DFT results

At the rVV10 level, CS2 [Pa-3] shows a mean atomic volume of 25.6 Å³/atom.
At the r²SCAN+rVV10 level, CsSrPuCl6 [P-31c] shows a mean atomic volume of 37.2 Å³/atom.
According to r2SCAN meta-GGA, Ce2Rh3Sn5 [Cmc2_1] has a mean atomic volume of 21.8 Å³/atom.
At the r²SCAN+D3(BJ) level, Te4AsP3Cl4 [P3m1] (remark: doubtful: it relaxed to a cell whose proportions differ from the given one's by over 8%) shows a mean atomic volume of 25.5 Å³/atom.
According to r2SCAN meta-GGA, LiBe2BO4 [I-4] has a mean atomic volume of 6.9 Å³/atom.
At the r²SCAN0 level, lithium metagermanate [Cmc2_1] shows a mean atomic volume of 10.3 Å³/atom. In experiments on it, the volume is 10.66 Å³/atom (diffraction).
According to r2SCAN meta-GGA, U2RhSi3 [P6/mmm] has a mean atomic volume of 19.4 Å³/atom.
According to MACE-MPA-0+D3(BJ) (machine-learned potential), silver aluminium diselenide [P-4m2] ((001)-plane biaxial strain: -1.2%) has a mean atomic volume of 23.9 Å³/atom. In the lab, unstrained AgAlSe2 (I-42d) shows a volume of 23.83 Å³/atom (diffraction).
According to r2SCAN meta-GGA, MgNi4P2 [P4_2/mnm] has a mean atomic volume of 12.0 Å³/atom.
According to DFT (PBEsol), Ti2NbN3 [I4/mmm] has a mean atomic volume of 9.7 Å³/atom.
According to PET-OMAD-S (machine-learned potential), TaRh [P4/mmm] has a mean atomic volume of 15.4 Å³/atom.
At the r²SCAN+rVV10 level, InGeSe [R-3m] shows a mean atomic volume of 27.3 Å³/atom.
According to Stillinger-Weber (force field), CdZnS2 [P-4m2] (at 0.5 GPa) has a mean atomic volume of 22.0 Å³/atom.
At the DFT (PBEsol) level, Cs2PdH4 [P42/mnm] shows a mean atomic volume of 23.4 Å³/atom.
At the r2SCAN meta-GGA level, cubic rubidium hexabromotellurate(IV) shows a mean atomic volume of 35.7 Å³/atom.
According to DFT (PBEsol), HfZrCo2Zn [Imm2] (+1.5% [010] uniaxial strain) has a mean atomic volume of 15.2 Å³/atom.
At the HISS+SOC level, In3GaAs3Sb [Pm] (+1.5% [001] uniaxial strain) shows a mean atomic volume of 28.1 Å³/atom.
According to r2SCAN meta-GGA, ordered Ba0.25Sr0.5Ca0.25 [Pmmm] has a mean atomic volume of 55.2 Å³/atom.
At the r2SCAN meta-GGA level, Mg5In6Al [Immm] shows a mean atomic volume of 22.4 Å³/atom.
At the r2SCAN meta-GGA level, UCoSiC [P4/nmm] shows a mean atomic volume of 13.8 Å³/atom.
According to HSE06 hybrid DFT, GaSn [P-6m2] (remark: doubtful: it relaxed to a cell whose proportions differ from the given one's by over 8%) has a mean atomic volume of 23.7 Å³/atom.
According to PET-OMat-S (machine-learned potential), HgIn4P4Se [R3m] has a mean atomic volume of 27.2 Å³/atom.
According to MACE-MPA-0 (machine-learned potential), RhCo2Pt2 [C2/m] has a mean atomic volume of 13.8 Å³/atom.
At the DFT (PBEsol) level, beta-beryllium monoxide shows a mean atomic volume of 7.1 Å³/atom. In experiments on BeO (P42/mnm), the volume is 6.97 Å³/atom (diffraction).